Computed values

Na2Zn2Si2O7 (space group Ama2)
functional: r²SCAN
average electron effective mass: 0.46 m₀

intermetallic Ca2Au2InGa3 (space group Cm)
functional: r²SCAN
wavelength of the reflectance dip: 700 nm
R at the reflectance dip: 55 %

intermetallic Mg3GaSn4 (space group Pmmm), -1% (001) biaxial strain
functional: r²SCAN
average volume per atom: 23.0 Å^3/atom

Y2Au3Ga (space group Pmm2)
functional: r²SCAN
real part of the dielectric function at 633 nm: -6.5
imaginary permittivity ε″ at 633 nm: 11

F2 H5 In1 N2 (space group P21/c), p-type carriers
functional: HSE06 with spin–orbit coupling
thermopower S with 1e+18 carriers/cm³ at 600 K: 722 μV/K
thermopower S with 1e+19 carriers/cm³ at 600 K: 524 μV/K
thermopower S with 1e+20 carriers/cm³ at 600 K: 325 μV/K
thermopower S with 1e+21 carriers/cm³ at 600 K: 126 μV/K

EuCr2As2 (europium chromium arsenide) (space group I4/mmm)
functional: r²SCAN
density of electronic states at ε_F: 0.69 per eV per atom

CaMo2O7 (calcium molybdenum oxide) (space group P21)
functional: r²SCAN
highest infrared-active longitudinal optical mode frequency: 1009 1/cm

intermetallic Y3In (space group P63/mmc), (10-10) surface
functional: GGA-PBEsol
E_surf: 1.07 J/m2

B2 O6 Si1 Zn1 (space group R-3)
functional: r²SCAN
hole self-trapping energy: 0.74 eV
STH level depth: 2.30 eV

Cl1 Te2 Tl5 (space group I4/mcm), (110) surface, a half layer of Tl4Te2 termination above 2 Tl, from the bulk band edges
functional: HSE06
surface ionization energy: 4.13 eV

Li2TiSiO5 (space group P4/nmm), electrons
functional: r²SCAN with spin–orbit coupling
thermopower S with 1e+18 carriers/cm³ at 600 K: -781 μV/K
thermopower S with 1e+19 carriers/cm³ at 600 K: -583 μV/K
thermopower S with 1e+20 carriers/cm³ at 600 K: -385 μV/K
thermopower S with 1e+21 carriers/cm³ at 600 K: -193 μV/K

K2Ag2BaCl6 (space group C2/m)
functional: r²SCAN+rVV10
E_above_hull: 107 meV per atom
E_coh: 3.46 eV atom⁻¹
crystallographic density D_x: 3.15 g/cm^3

Cs2Li3AlO4 (space group Ibam)
functional: r²SCAN
average electron effective mass: 0.74 m₀

intermetallic Ca5MgNi4 (space group C2/m)
functional: r²SCAN
imaginary part of the interband dielectric function at 3 eV: 6.9
imaginary part of the interband dielectric function at 5 eV: 2.8

YAgSe2 (yttrium silver selenide) (space group P212121), F_Se center, Wyck. 4a, frac. coords. 0.23 0.99 0.53, most defect-favoring growth limit
functional: r²SCAN with HSE06 band edges
charge-state +1 formation energy (E_F at the VB maximum): 0.66 eV
charge-state 0 formation energy (E_F at the VB maximum): 2.19 eV
charge-state -1 formation energy (E_F at the VB maximum): 3.06 eV
charge-state -2 formation energy (E_F at the VB maximum): 5.17 eV

Nd2N (neodymium nitride) (space group R-3m)
functional: r²SCAN+rVV10
average volume per atom: 24.1 Å^3/atom

AgPdGaF6 (silver palladium gallium fluoride) (space group P42nm)
functional: r²SCAN
average electron effective mass: 47.00 m₀

La3MnSb (space group P4mm)
functional: r²SCAN
lowest optical-branch frequency at the BZ center (negative for an imaginary mode): -111.5 1/cm

Ge1 S3 Sc6 Se2 (space group C2/m)
functional: r²SCAN
elastic modulus c11: 164 GPa
elastic modulus c12: 49.0 GPa
elastic modulus c13: 63.2 GPa
elastic modulus c22: 163 GPa
elastic modulus c23: 64.7 GPa
elastic modulus c33: 154 GPa

Zr2CoNi (space group Amm2)
functional: r²SCAN
elastic modulus c44: 6.2 GPa
elastic modulus c55: 64.9 GPa
elastic modulus c66: 64.7 GPa

intermetallic Sc3ZnGa (space group Cmcm)
functional: r²SCAN
d ln M/d ln V: -0.28
K: 76.2 GPa

O12 Si5 Tl4 (space group C2/c)
functional: r²SCAN
average volume per atom: 16.9 Å^3/atom
observed: volume 16.57 Å³/atom (293 K, diffraction)

Cl2 O1 Se1 (space group Pca21)
functional: rev-vdW-DF2
E_f: -0.60 eV atom⁻¹

F3 O1 V1 (space group P41)
functional: r²SCAN
ΔE(VB1–VB2): 0.02 eV